Simulation summary

| compound | symmetry | system | theory | remark | result | measured |
|---|---|---|---|---|---|---|
| cubic rhenium trioxide | #221 | - | HSE06 | - | atomic volume 13.0 Å3/atom | volume 13.02 Å³/atom (diffraction) |
| Li$_{2}$BaSrAsP | #156 | - | r2SCAN | - | calculated energy band gap 1.34 eV | - |
| YHBr$_{3}$ | #13 | - | r2SCAN+rVV10 | - | principal EFG component V$_{zz}$ at the Y site 4.86 ×10²¹ V/m²; EFG asymmetry parameter η at the Y site 0.51; principal EFG component V$_{zz}$ at the H site 3.19 ×10²¹ V/m²; EFG asymmetry parameter η at the H site 0.01; size of the H NMR quadrupolar coupling C$_{Q}$ 0.221 MHz; highest NQR transition frequency for H 0.166 MHz | - |
| ZnMnO(AsO$_{4}$) | #62 | - | r2SCAN+U | - | E$_{hull}$ 26 meV/atom; ρ 4.50 g cm⁻³ | - |
| CsAg$_{3}$SeS | #156 | - | r2SCAN+rVV10 | - | K/μ 1.70; speed of longitudinal sound waves 2.24 km s⁻¹; speed of sound (transverse waves) 1.29 km s⁻¹; v$_{m}$ 1.43 km s⁻¹; characteristic Debye temperature Θ 137 K; κ$_{min}$ 0.28 W/mK | - |
| LaIn2 | P6/mmm | - | r2SCAN | - | hyperbolic bandwidth 0.00 eV; mean imaginary dielectric constant ε₂ due to interband transitions at wavelengths of 800 to 2500 nm 30 | - |
| InSbTe | Pnma | temperature: 300 | r2SCAN | - | κ$_{L}$ along c at 300 K (r2SCAN-BTE) 1.35 W/mK | - |
| CdAuS2 | Cmmm | - | r2SCAN | - | net spin moment 0.00 Bohr magnetons per atom | - |
| La$_{8}$SiBi$_{5}$ | #82 | - | r2SCAN+rVV10 | - | logarithmic volume derivative of the magnetic moment 5.30; hydrostatic bulk modulus 50.0 GPa | - |
| intermetallic SrCuIn | #12 | - | HISS | - | atomic volume 26.3 Å3/atom | - |
| intermetallic Mg$_{2}$PtPd | #65 | point defect V$_\text{Pt}^{0}$, periodic cell with 32 atoms | PBEsol | - | near-Fermi-level density of states (DOS, window half-width ≈ 0.4 eV) 0.265 states/eV per atom | - |
| PrAgOSe | #129 | - | r2SCAN | - | electron density-of-states effective mass 0.29 m0; 300 K effective density of conduction-band states N$_{C}$ 3.8e+18 cm^-3; gap to the next-higher conduction band 1.51 eV; m$_{h}$* 0.75 m0; effective hole mass for density of states calculations 1.9 m0; effective density of states in the valence band at 300 K 6.4e+19 cm^-3 | - |
| platinum vanadium sulfide PtV$_{2}$S$_{6}$ | #12 | - | r2SCAN+rVV10 | - | ε$_{2}$^inter(0.5 eV) 19; ε$_{2}$^inter(0.75 eV) 14; ε$_{2}$^inter(1 eV) 7.1; ε$_{2}$^inter(1.25 eV) 8.8; ε$_{2}$^inter(1.5 eV) 9.3; ε$_{2}$^inter(2 eV) 9.7 | - |
| lithium aluminum silicide LiAlSi | #216 | - | r2SCAN | signs depend on the cell's orientation | r41 (ionic) -0.25 pm/V | - |
| CaGe$_{3}$S$_{4}$ | #63 | free carriers (electrons) | r2SCAN + SOC | The undoped crystal's own electrons and holes change the coefficient by 10 μV/K or more up to 10¹⁸ per cm³ at 900 K, and the second set's often at heavier doping and lower temperature too. Those values hang on the gap, and on giving electrons and holes the same relaxation time. r2SCAN usually makes a gap too narrow. HSE06 gives these bands a gap of 1.10 eV | thermoelectric power at 600 K and a carrier density of 1e+18 cm⁻³ -547 uV/K; thermoelectric power at 600 K and a carrier density of 1e+19 cm⁻³ -354 uV/K; thermoelectric power at 600 K and a carrier density of 1e+20 cm⁻³ -197 uV/K; thermoelectric power at 600 K and a carrier density of 1e+21 cm⁻³ -101 uV/K | - |
| gold(I) chloride (AuCl) | #141 | p-type conduction | HSE06 + SOC | - | thermoelectric power at 900 K and a carrier density of 1e+18 cm⁻³ 604 uV/K; thermoelectric power at 900 K and a carrier density of 1e+19 cm⁻³ 407 uV/K; thermoelectric power at 900 K and a carrier density of 1e+20 cm⁻³ 223 uV/K; thermoelectric power at 900 K and a carrier density of 1e+21 cm⁻³ 94 uV/K | - |
| scandium manganese silicide ScMnSi | #62 | - | PBEsol | - | E$_{f}$ -0.65 eV per atom | - |
| intermetallic AgAuAl | #63 | - | r2SCAN | - | ε$_{2}$^inter(3 eV) 10; ε$_{2}$^inter(5 eV) 3.3 | - |
| Hg2AsO3 | P-31m | - | r2SCAN+rVV10 | - | E$_{f}$ -0.81 eV per atom | - |
| yttrium manganese gold carbide Y$_{2}$MnAuC | #123 | - | r2SCAN + SOC | - | orbital moment μ$_{L}$ of Au for spins parallel to the c axis -0.029 μB | - |
| cesium lithium yttrium sulfide CsLiY$_{2}$S$_{4}$ | #63 | - | r2SCAN+rVV10 | - | principal EFG component V$_{zz}$ at the Cs site -4.82 ×10²¹ V/m²; EFG asymmetry parameter η at the Cs site 0.70; size of the Cs NMR quadrupolar coupling C$_{Q}$ 0.399 MHz; highest NQR transition frequency for Cs 0.081 MHz; principal EFG component V$_{zz}$ at the Li site -0.086 ×10²¹ V/m²; EFG asymmetry parameter η at the Li site 0.18 | - |
| intermetallic La$_{5}$AuIn$_{4}$ | #123 | - | r2SCAN | - | mean Bader atomic volume of lanthanum 25.6 Å3; mean Bader atomic volume of gold 31.0 Å3; mean Bader atomic volume of indium 35.5 Å3 | - |
| palladium indium antimonide Pd$_{3}$InSb$_{2}$ | #63 | - | r2SCAN | - | principal EFG component V$_{zz}$ at the In site -6.02 ×10²¹ V/m²; EFG asymmetry parameter η at the In site 0.21; size of the In NMR quadrupolar coupling C$_{Q}$ 112 MHz; highest NQR transition frequency for In 18.7 MHz; principal EFG component V$_{zz}$ at the Sb site 2.24 ×10²¹ V/m²; EFG asymmetry parameter η at the Sb site 0.73 | - |
| C$_{12}$H$_{12}$Dy$_{2}$N$_{2}$O$_{16}$ | #2 | - | r2SCAN+rVV10 | 4f levels left out | bandgap pressure coefficient α$_{P}$ -130 meV/GPa; calculated volume deformation potential of the band gap a$_{V}$ 3.49 eV; calculated logarithmic volume derivative of the minimum direct bandgap 3.75 eV; hydrostatic bulk modulus 26.8 GPa | - |
| titanium indium silicide Ti$_{6}$InSi | #187 | - | r2SCAN | - | calculated energy band gap 0.00 eV | - |
| hafnium nickel silicide Hf$_{4}$NiSi | #97 | - | MACE-MPA-0 (machine-learned potential) | - | lowest ω$_{opt}$(Γ) (< 0 if imaginary) 74.61 cm^-1 | - |
| barium bismuth cobalt oxide Ba$_{2}$BiCoO$_{6}$ | #139 | - | r2SCAN | - | asymptotic Curie temperature -511 K | - |
| mercury phosphide HgP$_{2}$ | #160 | free carriers (electrons) | HSE06 + SOC | - | largest ratio of power factor to scattering time at 300 K 28 ×10¹⁰ W/(m K² s); largest ratio of power factor to scattering time at 600 K 78 ×10¹⁰ W/(m K² s); largest ratio of power factor to scattering time at 900 K 130 ×10¹⁰ W/(m K² s) | - |
| Al7GaP3As4Sb | Pm | - | HSE06 | - | atomic volume 22.7 Å3/atom | - |
| Al$_{0.5}$Ga$_{0.5}$As/In$_{0.0625}$Al$_{0.9375}$As heterojunction grown on Al$_{0.6875}$Ga$_{0.3125}$As(001) | - | - | HSE06 + SOC | - | CBM of In$_{0.0625}$Al$_{0.9375}$As relative to Al$_{0.5}$Ga$_{0.5}$As -0.237 eV; VBM of Al$_{0.5}$Ga$_{0.5}$As relative to In$_{0.0625}$Al$_{0.9375}$As 0.225 eV; calculated E$_{g}$(Al$_{0.5}$Ga$_{0.5}$As) 1.951 eV; calculated E$_{g}$(In$_{0.0625}$Al$_{0.9375}$As) 1.939 eV | - |
| intermetallic Mg$_{2}$Sc$_{2}$Li | #139 | - | PET-OMat-S (machine-learned potential) | - | atomic volume 22.3 Å3/atom | - |
| potassium lutetium vanadium oxide K$_{3}$LuV$_{2}$O$_{8}$ | #11 | - | r2SCAN | - | electron effective mass along [010] 2.1 m0; effective electron mass in the c direction 4.7 m0; m$_{e}$* (⊥ bc) 41 m0 | - |